Calculated properties

KCu2S2 [I4/mmm] was studied in PET-OMAD, quasi-harmonic to first order, at constant pressure (on a structure that the potential relaxed and DFT didn't), where its heat capacity at constant pressure at 300 K by a learned potential equals 120.5 J/(mol K).
Within PET-OMAD-S (machine-learned potential), Pb2CdS2Se [P-3m1, #164] is found to have a lowest optical phonon at the zone centre (negative if imaginary) of 48.62 cm⁻¹, a mean linear thermal expansion coefficient at 300 K of 23.31 10⁻⁶/K, a thermal expansion coefficient across the c axis at 300 K of -2.955 10⁻⁶/K, a thermal expansion coefficient along the c axis at 300 K of 75.84 10⁻⁶/K, a mean Grüneisen parameter at 300 K of 2.506 and a heat capacity at constant pressure at 300 K of 153.12 J/(mol K).
K5Ag2Se2Cl3 [I4/mmm, #139] was studied in r2SCAN, harmonic, at constant volume, where its harmonic heat capacity at 298 K by r2SCAN equals 292 J/(mol K).
Within PBEsol, In2PAs [P-4m2] is found to have a lowest optical phonon at the zone centre (negative if imaginary) of 55.48 cm⁻¹, a mean linear thermal expansion coefficient at 300 K of 4.639 10⁻⁶/K, a mean Grüneisen parameter at 300 K of 0.591, a heat capacity at constant pressure at 300 K of 93.12 J/(mol K) and an entropy at 298.15 K of 143.00 J/(mol K).
Cs2SrH2F2 [I4/mmm, #139] was studied in r2SCAN+rVV10, harmonic, where its ratio of the lowest phonon gap's upper edge to its lower (1 if there is no gap) by r2SCAN equals 1.64, its zero-point energy by r2SCAN equals 48.3 meV per atom and its vibrational entropy at 298 K by r2SCAN equals 242.2 J/(mol K).
KO3Br [R3m, #160] was studied in PBEsol, where its lowest optical phonon at the zone centre (negative if imaginary) equals 99.36 cm⁻¹, its mean linear thermal expansion coefficient at 300 K equals 49.57 10⁻⁶/K, its thermal expansion coefficient across the c axis at 300 K equals 70.83 10⁻⁶/K, its thermal expansion coefficient along the c axis at 300 K equals 7.035 10⁻⁶/K, its mean Grüneisen parameter at 300 K equals 1.386 and its heat capacity at constant pressure at 300 K equals 107.85 J/(mol K). Measurements on it find a heat capacity of 104.9 J/(mol K) (trigonal, 298 K).
Within a learned potential, harmonic, at constant volume, on a structure that the potential relaxed and DFT didn't, K2Pb2Hg4S7 [P-421m, #113] (element: K) is found to have a harmonic heat capacity at 298 K by a learned potential of 357 J/(mol K).
Within r2SCAN, harmonic, Ba2HfZrO6 [Fm-3m, #225] is found to have a ratio of the lowest phonon gap's upper edge to its lower (1 if there is no gap) by r2SCAN of 1.13, a zero-point energy by r2SCAN of 52.1 meV per atom, a vibrational entropy at 298 K by r2SCAN of 256 J/(mol K), a harmonic heat capacity at 298 K by r2SCAN of 208 J/(mol K) and a frequency of the octahedra's tilt (negative if imaginary) by r2SCAN of 43 cm⁻¹.
Ba7Fe2O10 [I4/mmm, #139] was studied in PET-OMat, harmonic, on a structure that the potential relaxed and DFT didn't, where its ratio of the lowest phonon gap's upper edge to its lower (1 if there is no gap) by a learned potential equals 1.14, its zero-point energy by a learned potential equals 38.7 meV per atom and its vibrational entropy at 298 K by a learned potential equals 597 J/(mol K).
LiIrGa2 [Fm-3m] was studied in PBEsol with the coupling to phonons, with spin-orbit coupling, where its Sommerfeld coefficient γ, with spin-orbit coupling equals 6.57 mJ/(mol K²). Measurements on it find a Sommerfeld coefficient of 5.52 mJ/(mol K²) (by heat capacity, on a polycrystal).
Within PET-OMAD-S (machine-learned potential), MgGeN2 [R3m, #160] is found to have a lowest optical phonon at the zone centre (negative if imaginary) of 128.9 cm⁻¹, a mean linear thermal expansion coefficient at 300 K of 5.738 10⁻⁶/K, a thermal expansion coefficient across the c axis at 300 K of 6.669 10⁻⁶/K, a thermal expansion coefficient along the c axis at 300 K of 3.877 10⁻⁶/K, a mean Grüneisen parameter at 300 K of 0.966 and a heat capacity at constant pressure at 300 K of 70.76 J/(mol K).
Within a learned potential, quasi-harmonic to first order, at constant pressure, on a structure that the potential relaxed and DFT didn't, LuNiCd7 [Cmcm, #63] is found to have a heat capacity at constant pressure at 300 K by a learned potential of 229.5 J/(mol K).
Within PET-OMAD-S (machine-learned potential), GaBNP [P3m1, #156] is found to have an entropy at 298.15 K of 57.08 J/(mol K).
Within PBEsol, quasi-harmonic to first order, at constant pressure, AgZn7 [Fm-3m, #225] is found to have a heat capacity at constant pressure at 300 K by PBEsol of 208.8 J/(mol K).
BeZnSn2Sb4 [I-4, #82] was studied in PBEsol, harmonic, where its ratio of the lowest phonon gap's upper edge to its lower by PBEsol (1 if there is no gap) equals 1.06, its zero-point energy by PBEsol equals 30.1 meV per atom, its vibrational entropy at 298 K by PBEsol equals 308.0 J/(mol K) and its harmonic heat capacity at 298 K by PBEsol equals 185.6 J/(mol K).
Within PBEsol, B2 BeNi is found to have a mean linear thermal expansion coefficient at 300 K of 10.01 10⁻⁶/K, a mean Grüneisen parameter at 300 K of 1.563, a heat capacity at constant pressure at 300 K of 39.96 J/(mol K) and an entropy at 298.15 K of 36.54 J/(mol K).
Th2TiGeO8 [I-4m2, #119] was studied in PBEsol, quasi-harmonic to first order, at constant pressure, where its heat capacity at constant pressure at 300 K by PBEsol equals 233 J/(mol K).
Within PET-OMAD-S (machine-learned potential), Ga2AlP3 [I-4m2] is found to have a lowest optical phonon at the zone centre (negative if imaginary) of 91.11 cm⁻¹, a mean linear thermal expansion coefficient at 300 K of 4.116 10⁻⁶/K, a mean Grüneisen parameter at 300 K of 0.557, a heat capacity at constant pressure at 300 K of 129.54 J/(mol K) and an entropy at 298.15 K of 151.74 J/(mol K).
chalcopyrite LiInTe2 was studied in PBEsol, harmonic, at constant volume, where its harmonic heat capacity at 298 K by PBEsol equals 93.6 J/(mol K).
Zr3Pt3Sb4 [I-43d, #220] (element: Sb) was studied in a learned potential, harmonic, on a structure that the potential relaxed and DFT didn't, where its ratio of the lowest phonon gap's upper edge to its lower (1 if there is no gap) by a learned potential equals 1.13, its zero-point energy by a learned potential equals 25.9 meV per atom, its vibrational entropy at 298 K by a learned potential equals 373 J/(mol K), its mean frequency of Sb's vibrations by a learned potential equals 148 cm⁻¹ and its root-mean-square displacement of Sb along one axis at 298 K by a learned potential equals 0.071 Å.
Within PBEsol, harmonic, Li10Ca2O7 [P-3m1, #164] is found to have a ratio of the lowest phonon gap's upper edge to its lower (1 if there is no gap) by PBEsol of 1, a zero-point energy by PBEsol of 73.4 meV per atom, a vibrational entropy at 298 K by PBEsol of 272 J/(mol K) and a harmonic heat capacity at 298 K by PBEsol of 350 J/(mol K).
Within r2SCAN, harmonic, TiMoH3 [P4/nmm, #129] (element: H) is found to have a ratio of the lowest phonon gap's upper edge to its lower (1 if there is no gap) by r2SCAN of 3.44, a zero-point energy by r2SCAN of 154.7 meV per atom, a vibrational entropy at 298 K by r2SCAN of 58.5 J/(mol K), a harmonic heat capacity at 298 K by r2SCAN of 52.5 J/(mol K), a mean frequency of H's vibrations by r2SCAN of 1248 cm⁻¹ and a root-mean-square displacement of H along one axis at 298 K by r2SCAN of 0.126 Å.
Ca3Zn5Ge [Imm2, #44] was studied in PBEsol, quasi-harmonic to first order, at constant pressure, where its heat capacity at constant pressure at 300 K by PBEsol equals 225.9 J/(mol K).
Na2O [Fm-3m, #225] was studied in LDA, where its lowest optical phonon at the zone centre (negative if imaginary) equals 253.0 cm⁻¹, its mean linear thermal expansion coefficient at 300 K equals 23.37 10⁻⁶/K, its mean Grüneisen parameter at 300 K equals 1.474, its heat capacity at constant pressure at 300 K equals 67.89 J/(mol K) and its entropy at 298.15 K equals 70.86 J/(mol K). Experiment gives Na2O (Fm-3m) a heat capacity of 69.1 J/(mol K) (298 K) and a standard entropy of 75.06 J/(mol K) (298.15 K).